YBiO4 (P2/c) (at 600 K) was studied in r²SCAN, where its phonon thermal conductivity along the a axis equals 2.3 W/m·K, its lattice thermal conductivity κ_l in the b direction equals 1.6 W/m·K and its lattice thermal conductivity κ_l in the c direction equals 2.1 W/m·K.

Within r2SCAN+rVV10, Cs3SbS4 (Pnma) (at 300 K) is found to have a phonon thermal conductivity along the a axis of 0.27 W/m·K, a lattice thermal conductivity κ_l in the b direction of 0.31 W/m·K and a lattice thermal conductivity κ_l in the c direction of 0.28 W/m·K.

Na2GeO3 (Cmc21) (at 600 K) was studied in r²SCAN, where its phonon thermal conductivity along the a axis equals 2.3 W/m·K, its lattice thermal conductivity κ_l in the b direction equals 2.4 W/m·K and its lattice thermal conductivity κ_l in the c direction equals 3.0 W/m·K.

BeSe2Zn (P-4m2, tetragonal) (absolute temperature 600 K) was studied in r²SCAN, where its κ_ph equals 10 W/m·K, its isotopically pure lattice thermal conductivity equals 10 W/m·K, its phonon thermal conductivity κ_ph in grains of size 100 nm equals 6.2 W/m·K, its lattice thermal diffusivity (D_lat) equals 5.0 mm²/s, its volumetric heat capacity at constant volume equals 2.01 MJ/(m³ K) and its heat-capacity-weighted anharmonic linewidth (% of frequency) equals 1.6.

Within r2SCAN+rVV10, 2H-MoSe2 (P63/mmc) (at 300 K) is found to have a κ_ph of 33 W/m·K, an isotopically pure lattice thermal conductivity of 36 W/m·K, a phonon thermal conductivity κ_ph in grains of size 100 nm of 14 W/m·K, a lattice thermal diffusivity (D_lat) of 18 mm²/s, a volumetric heat capacity at constant volume of 1.82 MJ/(m³ K) and a heat-capacity-weighted anharmonic linewidth (% of frequency) of 0.33. When it is measured, the thermal conductivity is 2.5 W/(m K) (along c, 295 K, time-domain thermoreflectance).

Within r2SCAN+rVV10, SrAl2Sb2 (R-3m) (at 600 K) is found to have a phonon thermal conductivity along the a axis of 4.8 W/m·K, a lattice thermal conductivity κ_l in the b direction of 4.8 W/m·K and a lattice thermal conductivity κ_l in the c direction of 4.0 W/m·K.

Within r²SCAN, BaP10 (Cmc21) (at 300 K) is found to have a phonon thermal conductivity along the a axis of 4.7 W/m·K, a lattice thermal conductivity κ_l in the b direction of 0.76 W/m·K and a lattice thermal conductivity κ_l in the c direction of 1.8 W/m·K.

S5Sm2U (Pnma, orthorhombic) (absolute temperature 300 K) was studied in r²SCAN, where its phonon thermal conductivity along the a axis equals 2.0 W/m·K, its lattice thermal conductivity κ_l in the b direction equals 2.5 W/m·K and its lattice thermal conductivity κ_l in the c direction equals 2.3 W/m·K.